First-principles data

Calculations on stannite copper cadmium germanium sulfide with r²SCAN yield a modulus of rigidity (G) of 30 GPa and a Young's modulus of 79 GPa.

With r²SCAN, we obtain for A7 phosphorus (space group R-3m) a room-temperature resistivity of 39.0 micro-ohm cm.

With r²SCAN, we obtain for Zr2IrPt (space group Pmc21) a Zr 4d orbital occupancy per atom of 2.9, an occupied Zr 4d band center relative to the Fermi level of -2.77 eV, an Ir 5d orbital occupancy per atom of 8.0, an occupied Ir 5d band center relative to the Fermi level of -3.01 eV, a Pt 5d orbital occupancy per atom of 8.9 and an occupied Pt 5d band center relative to the Fermi level of -4.04 eV.

Calculations on CuPtRhS4 (space group Imma) with r2SCAN+SOC (remark: The undoped crystal's own electrons and holes change the coefficient by 10 μV/K or more up to 10¹⁹ per cm³ at 600 K and up to 10²⁰ at 900 K, and the second set's often at heavier doping and lower temperature too. Those values, of which some even have their sign reversed, hang on the gap, and on giving electrons and holes the same relaxation time. r2SCAN usually makes a gap too narrow. HSE06 gives these bands a gap of 1.32 eV) yield a thermopower of the undoped material at 600 K assuming DOS-proportional scattering of -580 uV/K and a thermopower of the undoped material at 900 K assuming DOS-proportional scattering of -396 uV/K.

Calculations on Co2IrGa (space group F-43m) with r²SCAN yield a mean atomic volume of 12.6 Å^3/atom.

Calculations on the (0001) surface of Ni3C (space group R-3c) (ending in half a plane of C over 3 Ni) with r²SCAN yield an outward relaxation of surface C atoms relative to the slab center of -0.20 angstrom.

With HSE06, we obtain for ruthenium sesquisilicide (space group Pbcn) a computed minimum direct band gap of 1.09 eV. Measurements on Ru2Si3 (Pbcn) find a band gap of 0.7 eV (low-temperature, thermal gap, approximate).

With r²SCAN, we obtain for CrMnIrSi (space group F-43m) a Fermi-level DOS projected onto Cr 3d orbitals (per eV per Cr atom) of 0.99, a Fermi-level DOS projected onto Mn 3d orbitals (per eV per Mn atom) of 0.069, a Fermi-level DOS projected onto Ir 5d orbitals (per eV per Ir atom) of 0.18 and a Fermi-level DOS projected onto Si 3p orbitals (per eV per Si atom) of 0.10.

Calculations on holmium oxyfluoride (space group R-3m) with r²SCAN yield an energy spacing of the two uppermost valence bands of 0.40 eV.

Calculations on Ba3AlSe4Cl (space group Pnma) with r2SCAN+rVV10 yield an E_above_hull of 0.0 meV per atom, an E_coh per atom of 4.69 eV/atom and a crystal density of 4.81 g/cm^3.

Calculations on the (101) surface of Rb2Co3S4 (space group Ibam) (ending in S over S) with r²SCAN yield an outward relaxation of surface S atoms relative to the slab center of 0.02 angstrom.

Calculations on CrPt9Sn2 (space group P4/mmm) with r²SCAN yield a Cr 3d orbital occupancy per atom of 4.9, an occupied Cr 3d band center relative to the Fermi level of -1.96 eV, a Pt 5d orbital occupancy per atom of 9.0, an occupied Pt 5d band center relative to the Fermi level of -3.48 eV, a Sn 5s orbital occupancy per atom of 1.4 and an occupied Sn 5s band center relative to the Fermi level of -8.29 eV.

Calculations on the Ca–F complex (Ca_Zr–F_i) in baddeleyite (zirconia) with r²SCAN (remark: Ca_Zr–F_i can rearrange into a lower defect) yield a metastable E(2-/3-) - E_VBM of 1.16 eV.

With r2SCAN+SOC, we obtain for electrons in SrZr2F10 (space group C2/c) a Seebeck coefficient at 600 K and a carrier concentration of 1e+18 cm⁻³ of -744 uV/K, a Seebeck coefficient at 600 K and a carrier concentration of 1e+19 cm⁻³ of -545 uV/K, a Seebeck coefficient at 600 K and a carrier concentration of 1e+20 cm⁻³ of -347 uV/K and a Seebeck coefficient at 600 K and a carrier concentration of 1e+21 cm⁻³ of -155 uV/K.

With r2SCAN+rVV10, we obtain for FeB12H12 (space group P-1) an E_above_hull of 0.0 meV per atom, an E_coh per atom of 4.49 eV/atom and a crystal density of 1.45 g/cm^3.

With HSE06, we obtain for Zr2(AsO4)2(SO4) (space group Pc) a computed minimum direct band gap of 6.39 eV.

Calculations on ScZr4Sn (space group Cmmm) with r²SCAN yield a lowest Γ-point phonon frequency excluding acoustic modes (imaginary reported as negative) of 101.2 cm⁻¹.

Calculations on ZnSb2Te (space group R3m) with r2SCAN+rVV10 yield an incompressibility of 35 GPa.

With r²SCAN, we obtain for the (100) face of Zr3Zn (space group Pm-3n) (Zr-terminated, with Zr2Zn beneath and, on the other side, Zr2Zn-terminated, with Zr beneath) a mean E_surf of 1.84 J m-2 and an azimuthally averaged mean surface stress (tensile > 0) of 1.6 N/m.

With r²SCAN, we obtain for Nb3RuPt2 (space group Pmma) a plasma energy of 4.28 eV, a root-mean-square Fermi velocity of 3.94 ×10⁵ m/s, a bulk resistivity × electron mean free path of 11.6 ×10⁻¹⁶ Ω m², a lowest Drude plasma frequency of 2.89 eV, a largest intraband plasma frequency of 5.31 eV and a resistivity–mean free path product along the best axis of 7.74 ×10⁻¹⁶ Ω m².

Calculations on TlGeCl3 (space group P21/m) with r2SCAN+rVV10 yield a mean Bader atomic volume of thallium of 29.8 Å3, a mean Bader atomic volume of germanium of 19.8 Å3 and a mean Bader atomic volume of chlorine of 29.9 Å3.

With r2SCAN+rVV10, we obtain for C10H10F4N3NbO (space group Cc) an E_above_hull of 167 meV per atom, an E_coh per atom of 5.15 eV/atom and a crystal density of 2.10 g/cm^3.

Calculations on Nb4Se5STe2 (space group P1) with rVV10 yield a lowest Γ-point phonon frequency excluding acoustic modes (imaginary reported as negative) of 69.15 cm⁻¹.

Calculations on BaW16O42(P2O7)2 (space group C2/m) with r2SCAN+U yield a density of states at the Fermi level of 0.11 per eV per atom.

Calculations on Ca2AuN (space group R-3m) with PET-MAD-S 1.6 (machine-learned potential) yield a mean atomic volume of 20.1 Å^3/atom. As measured, Ca2AuN (Cmcm) has a volume of 19.89 Å³/atom (diffraction).

With AM05, we obtain for Co4RuAl3 (space group P4mm) a density of states within about 0.2 eV of the Fermi energy of 0.967 states/eV per atom, a spin polarization near the Fermi level of -43.67 % and a maximum spin magnetic moment on a single atom of 1.630 μB.

With r2SCAN+SOC, we obtain for L12 Mn3Ir a MAE density of 13.8 MJ/m³, a magneto-crystalline anisotropy energy E_MCA of 1.6 meV per magnetic atom, an anisotropy field B_a of 45 T, a hardness parameter κ of 5.37, a theoretical maximum energy product of 120 kJ/m³ and a spin magnetisation of 0.78 T.

Calculations on a Cl substitutional on O (Cl_O) in rh-indium oxide with r2SCAN with HSE06 band edges (remark: further charges may be stable) yield an E(+/0) - E_VBM of 2.72 eV and an E_CBM - E(+/0) of 0.02 eV.

With HSE06, we obtain for RbLiUCl5 (space group C2/c) a computed bandgap of 3.09 eV.

With r²SCAN, we obtain for Co2PtSiGe (space group Amm2) a magnetic moment per atom of 0.00 μ_B/atom.

With HSE06 with r2SCAN's spin-orbit shift, we obtain for PtSe2 on Mo0.75W0.25Te2 a computed band gap of the bottom layer of 1.33 eV and a computed band gap of the top layer of 1.74 eV.

Calculations on AgInI4 (space group I-4) with r2SCAN+rVV10 yield an incompressibility of 12 GPa.